Simulation summary

Formula & Symmetry & System & Method & Remark & Result & experiment \\
\hline
Bi3ScSe6 & R-3 & - & r²SCAN+rVV10 & - & net moment 0.00 μB/atom & - \\
MgScTa & I4mm & - & PET-MAD-S 1.6 (machine-learned potential) & - & elastic constant C11 168.7 GPa; elastic constant C12 5.78 GPa; elastic constant C13 41.10 GPa; elastic constant C33 120.4 GPa; elastic constant C44 53.60 GPa & - \\
Na$_{3}$Dy$_{2}$BiTe$_{6}$ & C2/m & - & r²SCAN+rVV10 & - & electron density of states mass 1.3 m_e; effective density of conduction states at 300 K 3.8e+19 per cm³; distance to the next conduction band 0.11 eV; hole mass 1.3 m_e; hole density of states mass 2.1 m_e; effective density of valence states at 300 K 7.9e+19 per cm³ & - \\
Ba8AgBi5 & I-4 & - & r²SCAN+rVV10 & - & mean Bader basin volume (Ba) 31.8 Å³; mean Bader basin volume (Ag) 47.2 Å³; mean Bader basin volume (Bi) 58.0 Å³ & - \\
K2Cd(SeO3)2 & R-3m & interstitial H & DD-RSH-CAM & - & transition level above valence band (+1/-1) 4.79 eV; transition level below conduction band (+1/-1) 2.77 eV & - \\
NbPt2Cu & Pmmn & - & r2SCAN meta-GGA & - & nearest neighbours (Nb–Pt) 2.66 Å; nearest neighbours (Pt–Cu) 2.73 Å & - \\
Fe$_{5}$Al$_{4}$Si & P4/mmm & - & r2SCAN meta-GGA & - & log moment slope with log volume 2.56; hydrostatic bulk modulus 142 GPa & - \\
Ba$_{11}$InSb$_{9}$ & Iba2 & - & r²SCAN+rVV10 & - & energy above hull 0.0 meV/atom; cohesive energy 3.76 eV/atom; density 5.48 g/cm³; formation energy with spin-orbit coupling -1.276 eV/atom & - \\
MgFeTeO$_{6}$ & P312 & - & r²SCAN+U and HSE06 & - & electronic permittivity 4.82; ionic permittivity 7.73; refractive index 2.20; birefringence 0.498; reflectance below the gap 0.140; electronic polarisability 13.3 Å³ per formula unit & - \\
La$_{3}$FeBi & R3m & +2% biaxial strain in the (0001) plane & AM05 & - & lowest optical phonon at the zone centre (negative if imaginary) -56.17 cm⁻¹ & - \\
PdVF$_{6}$ & P$\bar{1}$ & at 300 K & r²SCAN+U & - & lattice thermal conductivity 5.2 W/(m K); isotopically pure lattice thermal conductivity 5.2 W/(m K); lattice thermal conductivity in 100 nm grains 3.7 W/(m K); lattice thermal diffusivity 1.9 mm²/s; isochoric heat capacity 2.67 MJ/(m³ K); heat capacity weighted anharmonic linewidth percent of frequency 3.3 & - \\
Ba2Al & C2/m & - & r²SCAN+rVV10 & - & net moment 0.23 μB/atom & - \\
MgGa$_{2}$GeN$_{4}$ & I$\bar{4}$2m & - & DFT (PBEsol) & - & energy of formation -0.65 eV/atom & - \\
Y2Pt4AgGe3 & P-4m2 & - & r2SCAN meta-GGA & - & absorption of a small sphere in water (400 to 700 nm) 20 μm²/μm³; absorption of a small sphere in water (700 to 1350 nm) 6.9 μm²/μm³ & - \\
CH$_{3}$NH$_{3}$SnBr$_{3}$ & Pm & - & r²SCAN+rVV10 shifted to the HSE06 gap & - & refractive index at 589 nm (nearly perpendicular to the ab plane) 2.36; refractive index at 589 nm (at 5° from a) 2.65; refractive index at 589 nm (along b) 2.68 & - \\
Na$_{3}$AsS$_{3}$ & P2$_{1}$3 & - & r2SCAN meta-GGA & - & strongest infrared line 343 cm-1; strongest infrared line's intensity 407 km/mol; total infrared intensity 1618 km/mol; highest polar longitudinal frequency 377 cm-1 & - \\
KNaZnO$_{2}$ & C2/c & - & DD-r²SCANH & - & theoretical band gap 5.05 eV & - \\
Ba3PdAs & P21/c & - & r²SCAN+rVV10 & - & mean Bader basin volume (Ba) 32.5 Å³; mean Bader basin volume (Pd) 39.6 Å³; mean Bader basin volume (As) 43.6 Å³ & - \\
Nb2MoO6 & P21/m & - & HSE06 hybrid DFT & - & net moment 0.00 μB/atom & - \\
amorphous Hf$_{21.7}$Ti$_{11.7}$O$_{66.7}$ & - & - & r²SCAN+rVV10 & a learned potential made the glass & density 7.75 g/cm³ & - \\
CsAuNpTe$_{3}$ & Cmcm & - & r²SCAN+rVV10 & - & electron mass (along a) 2.7 m_e; electron mass (along c) 5.6 m_e; electron mass (along b) 11 m_e & - \\
CaLaFeVO$_{6}$ & Pc & - & r²SCAN+U & - & electron density of states mass 5.6 m_e; effective density of conduction states at 300 K 3.4e+20 per cm³; distance to the next conduction band of its spin 0.01 eV; hole mass 5.4 m_e; hole density of states mass 8.7 m_e; effective density of valence states at 300 K 6.4e+20 per cm³ & - \\
CdS & R3m & - & r²SCAN and r²SCAN+rVV10 & signs depend on the cell's orientation & Pockels coefficient (r33) -3.31 pm/V; Pockels coefficient (r13) 1.70 pm/V; Pockels coefficient (r51) 1.67 pm/V; Pockels coefficient (r22) 1.30 pm/V & - \\
NaAgTe & F$\bar{4}$3m & - & PET-MAD-S 1.6 (machine-learned potential) & - & volume 27.1 Å³/atom & - \\
AgBa2N & R3m, No. 160 & - & r²SCAN+rVV10 & - & energy of formation -0.44 eV/atom & - \\
Ca$_{2}$Si & Fm$\bar{3}$m & - & r2SCAN meta-GGA & - & energy of formation -0.55 eV/atom & Ca2Si (Pnma): formation enthalpy = -168 kJ/mol, or -0.5804 eV/atom (powder, 298 K, Knudsen effusion mass spectrometry and microbalance) \\
NaYPo2 & R-3m & - & HSE06 hybrid DFT & - & theoretical band gap 1.51 eV & - \\
MoMnNi6 & P4/mmm & - & r2SCAN meta-GGA & - & net moment 0.00 μB/atom & - \\
C$_{8}$H$_{15}$AlN$_{4}$O$_{8}$P$_{2}$ & P$\bar{1}$ & - & r²SCAN+rVV10 & - & electron density of states mass 6.6 m_e; effective density of conduction states at 300 K 4.3e+20 per cm³; distance to the next conduction band 0.01 eV; hole mass 15 m_e; hole density of states mass 14 m_e; effective density of valence states at 300 K 1.4e+21 per cm³ & - \\
Na3Y2ScSe6 & C2/m & at 300 K & r²SCAN+rVV10 & - & frequency below which heat is carried (50%) 66 cm-1; frequency below which heat is carried (90%) 135 cm-1 & - \\
La$_{2}$Mg$_{15}$Al$_{2}$ & R$\bar{3}$m & - & r2SCAN meta-GGA & - & unscreened plasma energy of free electrons 2.96 eV; least unscreened plasma energy over polarisations 2.88 eV; lowest plasmon 11.09 eV; plasmonic quality −ε1/ε2 at 633 nm 0.90; sunlight absorbed by an opaque piece 28 %; daylight through a 10 nm film 19 % & - \\
Sr$_{2}$MgSnS$_{5}$ & Cmc2$_{1}$ & - & r2SCAN meta-GGA & - & bulk modulus 44 GPa & - \\